DFT results

- Sc4RhCu2Al (R-3m): r2SCAN interband ε2 (3 eV) 11, interband ε2 (5 eV) 11
- KGaO2 (P63/mmc): r²SCAN+D3(BJ)-ATM lowest optical phonon at the zone centre (negative if imaginary) 70.18 cm⁻¹, mean electronic relative permittivity 3.480, long-wavelength refractive index (mean over directions) 1.865, birefringence (extraordinary less ordinary index) -0.095
- orthorhombic DyBa2TlS5 (#36): r²SCAN+rVV10 volume 26.6 Å³ per atom
- rhombohedral nickel orthotellurate (Ni3TeO6) (#146): PBEsol energy of formation -0.85 eV per atom [experiment: formation enthalpy = -1265 kJ/mol (powder, 298 K, transpiration vapour pressure)]
- monoclinic Bi4TeSeS (#11): SCAN+rVV10 (remark: doubtful: it includes the strain energy of another functional's geometry) energy of mixing from Bi4Se2S and Bi4Te2S in the R-3m structure 3.512 meV/atom
- a-SiO2/mostly crystalline HfO2 interface with a 75/25 Pa/Ga mixed-oxide layer: r²SCAN with HSE06's opening (remark: a learned potential made the glass) theoretical slab gap 4.130 eV
- La6Sb2Se3S (C2): BLYP theoretical band gap 0.00 eV
- orthorhombic BiSrLi (#62): r²SCAN+rVV10 energy above hull 0.0 meV/atom, cohesive energy 3.05 eV/atom, density 5.88 g/cm³, formation energy with spin-orbit coupling -0.986 eV/atom